Calculated properties

Task: estimate the r2SCAN meta-GGA result for PrPt2 intermetallic (space group Fd-3m, No. 227).
Answer: heat of formation -1.12 eV/atom

Task: estimate the r2SCAN meta-GGA result for RbTlO2 (space group R-3m).
Answer: heat of formation -1.10 eV/atom

Task: estimate the r2SCAN meta-GGA result for TbTl9 (space group P2/m).
Answer: heat of formation -0.07 eV/atom

Q: What does r2SCAN meta-GGA give for manganese iron nickel antimonide (Mn2FeNiSb2) (space group P-4m2, No. 115)?
A: The heat of formation is -0.18 eV/atom.

Task: estimate the r2SCAN meta-GGA result for lanthanum niobium oxide (LaNbO4) (space group I41/amd, No. 141).
Answer: heat of formation -3.36 eV/atom

Experiment gives AuCl (I41/amd) a formation enthalpy of -35.2 kJ/mol (298 K).
Task: estimate the r2SCAN+rVV10 result for gold chloride (AuCl) (space group P42/ncm, No. 138).
Answer: heat of formation -0.30 eV/atom

Q: What does rev-vdW-DF2 give for SnGe2Te3 (space group P3m1, No. 156)?
A: The heat of formation is -0.16 eV/atom.

Task: estimate the r2SCAN+U result for Fr9Mn2O2F9 (space group Cmcm, No. 63).
Answer: heat of formation -2.60 eV/atom

As measured, LiClO4 (Pnma) has a formation enthalpy of -381 kJ/mol (298.15 K, evaluated thermochemical table).
Task: estimate the r2SCAN+rVV10 result for LiClO4 (space group R-3).
Answer: heat of formation -0.67 eV/atom

Experiment gives HgS (F-43m) a formation enthalpy of -54 kJ/mol (black, cubic, 298 K).
Task: estimate the DFT (PBEsol) result for beta-HgS (space group F-43m, No. 216).
Answer: heat of formation -0.18 eV/atom

Task: estimate the r2SCAN meta-GGA result for defect chalcopyrite HgAl2S4.
Answer: heat of formation -0.99 eV/atom

Q: What does HSE06 hybrid DFT give for barium cadmium tungsten oxide (Ba2CdWO6) (space group I4/m, No. 87)?
A: The heat of formation is -2.42 eV/atom.

Q: What does WC give for HfZrSe4 (space group Cmmm) (remark: doubtful: it includes the strain energy of another functional's geometry)?
A: The heat of formation is -1.20 eV/atom.

Task: estimate the r2SCAN meta-GGA result for potassium cerium selenide (KCeSe4) (space group P4/nbm, No. 125).
Answer: heat of formation -1.37 eV/atom

Task: estimate the r2SCAN meta-GGA result for yttrium copper oxide (YCuO2) (space group P4/nmm, No. 129).
Answer: heat of formation -2.17 eV/atom

Task: estimate the DFT (PBEsol) result for HfSiSe4 (space group I41/amd, No. 141).
Answer: heat of formation -0.73 eV/atom

Task: estimate the r2SCAN meta-GGA result for rubidium copper fluoride (RbCu2F6) (space group I41/amd, No. 141).
Answer: heat of formation -2.11 eV/atom

Task: estimate the DFT (PBE) result for hafnium tungsten ruthenium carbide (HfWRuC) (space group P-6m2, No. 187) (remark: doubtful: it includes the strain energy of another functional's geometry).
Answer: heat of formation -0.33 eV/atom

Measurements on InP (F-43m) find a formation enthalpy of -75 kJ/mol, or -0.39 eV/atom (298 K, thermochemical tables).
Task: estimate the HSE06 hybrid DFT result for zinc-blende InP (space group F-43m, No. 216).
Answer: heat of formation -0.34 eV/atom

Task: estimate the r2SCAN meta-GGA result for V4C2N (space group C2/m, No. 12) (NSP calculation).
Answer: heat of formation -0.82 eV/atom

Task: estimate the r2SCAN meta-GGA result for magnesium zirconium nitride (MgZr2N) (space group R-3m, No. 166).
Answer: heat of formation -0.97 eV/atom

Task: estimate the DFT (PBE) result for aluminum tantalum oxide (AlTaO4) (space group P-4m2, No. 115).
Answer: heat of formation -2.75 eV/atom

Q: What does r2SCAN meta-GGA give for NaCl-type SnP (remark: doubtful: it includes the strain energy of another functional's geometry)?
A: The heat of formation is -0.01 eV/atom.

Q: What does r2SCAN meta-GGA give for ScAlCO (space group P63mc, No. 186)?
A: The heat of formation is -1.93 eV/atom.